First ionisation energy
- manganese (Mn): 7.43 eV
- gold (Au): 9.23 eV
- thulium (Tm): 6.18 eV
- rhodium (Rh): 7.46 eV
- plutonium (Pu): 6.03 eV
- mercury (Hg): 10.44 eV